Calculated properties

With r²SCAN+rVV10, we obtain for F-43m ZnTe(110) on Fm-3m Na2Se(110), fit 2 a work of separation of 0.312 J/m², a shortest distance across of 2.47 Å and an interface dipole of 1.03 eV. With DFT-PBEsol, we obtain for ordered LaP0.25As0.25Sb0.5 (#10) (-0.5% uniaxial strain along [001]) a lowest optical phonon at the zone centre (negative if imaginary) of 67.87 cm⁻¹. With DFT (r2SCAN), we obtain for LaMg4In15 (#123) an elastic constant (C11) of 63.3 GPa, an elastic constant (C12) of 39.9 GPa, an elastic constant (C13) of 38.4 GPa, an elastic constant (C33) of 63.2 GPa, an elastic constant (C44) of 8.7 GPa and an elastic constant (C66) of 16.0 GPa. With HSE06 with spin–orbit coupling, we obtain for holes in BaLu2O4 (Fd-3m) a Seebeck coefficient at 300 K (doping 1e+18 per cm³) of 695 μV/K, a Seebeck coefficient at 300 K (doping 1e+19 per cm³) of 497 μV/K, a Seebeck coefficient at 300 K (doping 1e+20 per cm³) of 301 μV/K and a Seebeck coefficient at 300 K (doping 1e+21 per cm³) of 127 μV/K. Calculations on K9Y3Si12O32F2 (P-1) with DFT (r2SCAN) yield a mean electron mass of 0.53 m_e. Calculations on a SnS2/SnS heterobilayer with HSE06 with r²SCAN's spin-orbit shift (remark: unreliable, as it has next to no gap) yield a calculated lower sheet's gap of 2.13 eV and a calculated upper sheet's gap of 2.46 eV. With r²SCAN+U shifted to the HSE06 gap, we obtain for MgCrF6 (R-3) a refractive index at long wavelengths of 1.58, an electronic permittivity of 2.49, a refractive index at 589 nm of 1.61, a birefringence at long wavelengths of 0.004, a birefringence at 589 nm of 0.005 and a Abbe number of 22. With DFT (r2SCAN), we obtain for CsCmMo2O8 (#49) a sizes of spin moments (with spin-orbit coupling, Cm) of 6.25 μB. With DFT (r2SCAN), we obtain for wurtzite indium(III) nitride a thermal expansion at 300 K (a) of 3.9 ppm/K, a thermal expansion at 300 K (b) of 3.9 ppm/K and a thermal expansion at 300 K (c) of 3.8 ppm/K. As measured, InN (P63mc) has a linear thermal expansion coefficient of 3.8 10⁻⁶/K (in the basal plane, 295 K) and a linear thermal expansion coefficient of 2.9 10⁻⁶/K (wurtzite, along c, 300 K). Calculations on La2Zn2In3 (Cmcm) with DFT (r2SCAN) yield a colour CIELAB (L*) of 81, a colour CIELAB (a*) of 0.00, a colour CIELAB (b*) of 1 and a colour CIELAB (C*) of 2. With DFT (r2SCAN), we obtain for BaRhPdSb2 (#129) a unscreened plasma energy of free electrons of 4.31 eV, a least unscreened plasma energy over polarisations of 3.07 eV, a lowest plasmon of 12.31 eV, a plasmonic quality −ε1/ε2 at 633 nm of 0.64, a sunlight absorbed by an opaque piece of 43 % and a daylight through a 10 nm film of 57 %. Calculations on the H_i defect in Sm(SeO3)Cl (#62) with r²SCAN with HSE06 band edges (remark: 4f levels left out) yield a transition level above valence band (+1/0) of 3.51 eV, a transition level below conduction band (+1/0) of 2.53 eV, a transition level above valence band (0/-1) of 3.80 eV and a transition level below conduction band (0/-1) of 2.24 eV. Calculations on YPSe2S2 (#2) with r²SCAN+rVV10 yield an electron mass within layers of 0.61 m_e, an electron density of states mass of 1.7 m_e, an effective density of conduction states at 300 K of 5.7e+19 per cm³, a distance to the next conduction band of 0.59 eV, a hole mass of 1.2 m_e and a hole mass within layers of 0.93 m_e. Calculations on Cu2IrHg (#123) (on the lattice of Cu2IrZn) with r²SCAN+SOC yield a density of states within about 0.2 eV of the Fermi level of 0.462 states/eV per atom and a mean Fermi velocity of 5.129 10⁵ m/s. Calculations on HfPdZn2 (F-43m) with DFT (r2SCAN) yield a permittivity at 633 nm (ε1) of -6.4 and a permittivity at 633 nm (ε2) of 13. With DFT (r2SCAN), we obtain for Tl2AgRhH6 (P-3m1) a lowest optical phonon at the zone centre (negative if imaginary) of -180.9 cm⁻¹. With DFT (r2SCAN), we obtain for ScGa (Cmcm) a shear modulus of 52.0 GPa, a Young's modulus of 129 GPa, a Poisson ratio of 0.24, a density of 4.78 g/cm³, a hydrostatic bulk modulus of 82.5 GPa and a universal anisotropy index of 0.73. With SG4, we obtain for ordered Cd0.875Zn0.125Se0.125Te0.875 (#160) (remark: doubtful: it includes the strain energy of another functional's geometry) an energy of formation of -0.35 eV/atom. With hybrid DFT (HSE06), we obtain for Ba2MgSe3 (#71) an energy of formation of -1.86 eV/atom. Calculations on CaNi2Sb (#166) with DFT (r2SCAN) yield an absorption of a small sphere in water (400 to 700 nm) of 26 μm²/μm³ and an absorption of a small sphere in water (700 to 1350 nm) of 8.3 μm²/μm³. Calculations on hole carriers in Ba2Cu2ZrS5 (#12) with r²SCAN with spin–orbit coupling (remark: The undoped crystal's own electrons and holes change the coefficient by 10 μV/K or more up to 10¹⁹ per cm³ at 600 K and up to 10²⁰ at 900 K, and the second set's often at heavier doping and lower temperature too. Those values, of which some even have their sign reversed, hang on the gap, and on giving electrons and holes the same relaxation time. r2SCAN usually makes a gap too narrow. HSE06 gives these bands a gap of 0.95 eV) yield a Seebeck coefficient at 600 K (doping 1e+18 per cm³) of -14 μV/K, a Seebeck coefficient at 600 K (doping 1e+19 per cm³) of 299 μV/K, a Seebeck coefficient at 600 K (doping 1e+20 per cm³) of 232 μV/K and a Seebeck coefficient at 600 K (doping 1e+21 per cm³) of 110 μV/K. Calculations on Cu3AlGa2Te6 (#8) (Cm order with 33% unlike pairs) with hybrid DFT (HSE06) yield a density of states within about 0.4 eV of the Fermi level of 0.196 states/eV per atom. With hybrid DFT (HSE06), we obtain for C22H18CoN2O10 (#2) a calculated least direct gap of 3.06 eV. With DFT (r2SCAN), we obtain for Ho2Ni12P7 (P-6) a shear modulus of 79.0 GPa, a Young's modulus of 208 GPa, a Poisson ratio of 0.32, a density of 8.16 g/cm³, a hydrostatic bulk modulus of 188 GPa and a universal anisotropy index of 0.02. Calculations on Fe4CoGa (P4/mmm) with DFT (r2SCAN) yield an absorption of a small sphere in water (400 to 700 nm) of 15 μm²/μm³ and an absorption of a small sphere in water (700 to 1350 nm) of 5.5 μm²/μm³. With DFT (r2SCAN), we obtain for TiFeGe (#139) a mean Bader charge (Ti) of 1.32 e, a mean Bader charge (Fe) of 0.03 e and a mean Bader charge (Ge) of -1.35 e. Calculations on Eu11Zn6Sb12 (C2/m) with r²SCAN+rVV10 yield a volume of 28.5 Å³/atom. Calculations on Pm-3m HfRu(100) on Fm-3m SrO(100) with r²SCAN+rVV10 with HSE06 band edges (remark: this method failed a lab check: a barrier's change between two metals on one substrate) yield an electron barrier of 1.57 eV and a hole barrier of 3.21 eV. With PET-OMat-S (machine-learned potential), we obtain for BaScCuTe3 (#11) an energy of formation of -1.15 eV/atom. With DFT (LDA), we obtain for C3F6 (P-1) (at 2 GPa) a volume of 10.3 Å³/atom. Calculations on Mg3YZn4 (#123) with hybrid DFT (HSE06) yield a calculated band gap of 0.00 eV. Calculations on ZnBeGe2N4 (#7) (temperature: 300) with DFT (r2SCAN) yield a lattice thermal conductivity in its best direction at 300 K by the Boltzmann equation in r2SCAN of 46.16 W/(m K), a mean lattice thermal conductivity with one isotope of each element at 300 K by the Boltzmann equation in r2SCAN of 49.22 W/(m K), a share of the heat-carrying phonons' scattering that is by four-phonon collisions at 300 K by the Boltzmann equation in r2SCAN of 2.1 %, a free path beyond which half of the heat is carried at 300 K by the Boltzmann equation in r2SCAN of 256.3 nm, a lattice thermal conductivity along a at 300 K by the Boltzmann equation in r2SCAN of 41.47 W/(m K) and a lattice thermal conductivity along b at 300 K by the Boltzmann equation in r2SCAN of 45.26 W/(m K).